Simulation summary

r²SCANh run on Ra₂BaWO₆ (#225) finished: magnetic moment = 0.00 μB/atom
DFT (LDA) run on InBN₂ (#115) finished: hole mass (harmonic mean over directions) = 0.334 m_e, shear modulus (Hill average) = 119.6 GPa, Young's modulus (Hill average) = 306.2 GPa, elastic constant C11 = 419.2 GPa, elastic constant C12 = 78.43 GPa
DFT-PBEsol run on T2-MgAl2C2 (P-3m1), -0.8% biaxial strain in the (11-20) plane finished: volume = 11.2 Å³/atom [lab value: unstrained MgAl2C2 (P-3m1): volume = 11.49 Å³/atom (298 K, diffraction)]
r²SCAN+rVV10 run on MgIn2Te3 (Cmcm) finished: formation energy = -0.52 eV/atom
DFT-HSE06 run on Cs₂Pt₃O₄ (#69) finished: theoretical band gap = 2.53 eV
DFT-r2SCAN run on K₂W₄O₁₃ (#5) finished: static dielectric constant = 12.5
DFT-PBE run on NiTe (#194), lattice fixed to that of PdTe (remark: without LO-TO splitting) finished: highest zone-center phonon = 104 cm-1
r²SCAN+U run on beta-Ni₂P₂O₇ finished: density = 4.18 g/cm³, energy above competing phases = 10 meV/atom [lab value: density = 4.1698 g/cm³ (β, single crystal, 853 K, X-ray density, high-temperature Weissenberg X-ray)]
DFT-HSE06 run on Sr₂ZnTeO₆ (#14) finished: theoretical band gap = 3.50 eV [lab value: Sr2ZnTeO6 (C2/m): band gap = 4.14 eV (powder, 298 K, diffuse reflectance)]
DFT-r2SCAN run on KMgScTe3 (Cmcm) finished: static dielectric constant = 16.0
r²SCANh run on double perovskite Ba₂LuTaO₆ finished: theoretical least direct gap = 4.90 eV, density = 8.22 g/cm³, energy above competing phases = -105 meV/atom
PET-OMAD-S+D3(BJ) (machine-learned potential) run on In₂SeS (#160), isolated sheet, number of layers: 4 finished: cleavage energy = 0.51 J/m2